TlC3ON3 [C2/c] | DFT-r2SCAN | C44 10.0 GPa | C55 6.8 GPa | C66 6.6 GPa | C15 -2.6 GPa | C25 -0.3 GPa | C35 -1.1 GPa
ScInF6 [R-3], holes | HSE06 with spin–orbit coupling (remark: The holes are so heavy that they may hop rather than move in bands, which the calculation assumes) | highest power factor normalised by the relaxation time at room temperature 17 ×10¹⁰ W/(m K² s) | highest power factor normalised by the relaxation time at 600 K 16 ×10¹⁰ W/(m K² s) | highest power factor normalised by the relaxation time at 900 K 15 ×10¹⁰ W/(m K² s)
MnTiMoO6 [P42nm] | r2SCAN with spin–orbit coupling | MCA constant 0.62 MJ/m³ | MAE 0.19 meV per magnetic atom | magnetocrystalline anisotropy field μ₀H_A 2.6 T | hardness parameter κ 1.45 | BH_max limit 74 kJ/m³ | spin magnetization 0.61 T
CaFe2Si2 [I4/mmm], (001) face | DFT-r2SCAN | surface energy γ 1.45 J/m²
K2TaNbO6 [Cm] | DFT-r2SCAN | low-frequency dielectric constant 70.8 [measured: KTa0.50Nb0.50O3 (alloy): static permittivity 290 (at 12.5 GHz, 350 nm film on R-plane sapphire, resonant cavity)]
Rb3RhH6 [Fm-3m] | DFT-PBEsol | electron effective mass 0.53 m₀
La4SbPSe2 [P2/m] | r2SCAN+rVV10 | average La Bader charge 1.60 e | average Sb Bader charge -1.66 e | average P Bader charge -1.86 e | average Se Bader charge -1.45 e
RbAgYCl6 [C2] | r2SCAN+rVV10 | average Rb Bader charge 0.89 e | average Ag Bader charge 0.86 e | average Y Bader charge 2.18 e | average Cl Bader charge -0.66 e
AgTeO4 [P-1] | r2SCAN shifted to the HSE06 gap | calculated offset of the absorption onset above the band gap 0.23 eV | threshold energy for direct absorption of 10 per micrometer 1.99 eV
Cd5Se2Te3 [I-4m2] | DFT-r2SCAN | a-axis length 4.532 Å | c-axis lattice parameter 31.74 Å | mass density 5.619 g cm⁻³ | average distance from each atom to its closest neighbor 2.742 Å
Ti4GeC2 [Cmcm] | DFT-r2SCAN | titanium 3d occupation number per atom 2.8 | DOS-weighted average of E − E_F over occupied Ti 3d states -2.31 eV | germanium 4s occupation number per atom 1.4 | DOS-weighted average of E − E_F over occupied Ge 4s states -9.18 eV | germanium 4p occupation number per atom 3.2 | DOS-weighted average of E − E_F over occupied Ge 4p states -3.04 eV
HfCoZn [Cmcm], +0.75% uniaxial strain along [100] | SevenNet-l3i5 (machine-learned potential) (remark: without LO-TO splitting) | ω_max(Γ) 246 cm-1
KGdTe4 [P4/nbm], (100) face, 13.5 Å film | DFT-r2SCAN | largest atomic spin magnetic moment 7.099 Bohr magnetons
LuOsB4 [Pbam] | DFT-r2SCAN | density of states at the Fermi energy 0.14 per eV per atom
Y5Ir2O12 [C2/m], (001) face, YO2 termination above 2 O | DFT-r2SCAN | workfunction 4.42 eV
amorphous Si57H43 at 1.706 g/cm³ | r2SCAN+rVV10 (remark: a learned potential made the glass; this method failed its lab check; its conductivities tend to be low) | Allen–Feldman thermal conductivity κ_AF at room temperature 0.421 W/m·K | thermal diffusivity α at room temperature 0.266 mm²/s
CoB2O4 [C2/c] | r2SCAN+U | EFG V_zz (Co) 10.1 ×10²¹ V/m² | Co quadrupolar asymmetry parameter η_Q 0.36 | magnitude of C_Q(Co) 103 MHz | max. NQR freq. (Co) 21.7 MHz | EFG V_zz (B) -0.59 ×10²¹ V/m² | B quadrupolar asymmetry parameter η_Q 0.72
Rb2Cu2SSe [Amm2] | PET-MAD-S 1.6 (machine-learned potential) | bulk modulus 18 GPa
Pt5GaBi [P4/mmm] | DFT-r2SCAN | ω_p 2.78 eV | root-mean-square Fermi velocity 4.17 ×10⁵ m/s | ρ_0λ product 30.0 ×10⁻¹⁶ Ω m² | minimum plasma frequency 2.62 eV | plasma frequency along the direction where it is highest 2.86 eV | best-axis ρλ 27.3 ×10⁻¹⁶ Ω m²
Mg3NbIr4 [P4/mmm] | PET-OMat-S (machine-learned potential) | average volume per atom 15.4 Å3/atom
Y3Sc3Zn2N2 [R-3m], 2 + 2 superlattice | optB88-vdW | density of states N(E) averaged over approximately E_F ± 0.4 eV 0.778 states/eV per atom
CsCr2TiO8 [C2/m] | r2SCAN+U | cesium 5p occupation number per atom 6.0 | DOS-weighted average of E − E_F over occupied Cs 5p states -7.86 eV | chromium 3d occupation number per atom 3.9 | DOS-weighted average of E − E_F over occupied Cr 3d states -5.73 eV | titanium 3d occupation number per atom 1.9 | DOS-weighted average of E − E_F over occupied Ti 3d states -5.16 eV
KTl3U2S6 [C2/m] | r2SCAN+rVV10 | ΔE_f -1.26 eV/atom
hexagonal Fe3Sn, -1.2% biaxial strain in the (0001) plane | DFT-r2SCAN | density of states N(E) averaged over approximately E_F ± 0.2 eV 0.522 states/eV per atom | spin polarization ratio near the Fermi energy -30.58 % | largest atomic spin magnetic moment 2.775 Bohr magnetons | E_strain 3.209 meV atom⁻¹ | avg. in-plane stress (+ = tension) -3.161 GPa [measured: unstrained Fe3Sn (P63/mmc): ordered moment 2.27 μB (single crystal, for Fe, 2 K, SQUID saturation magnetisation per Fe)]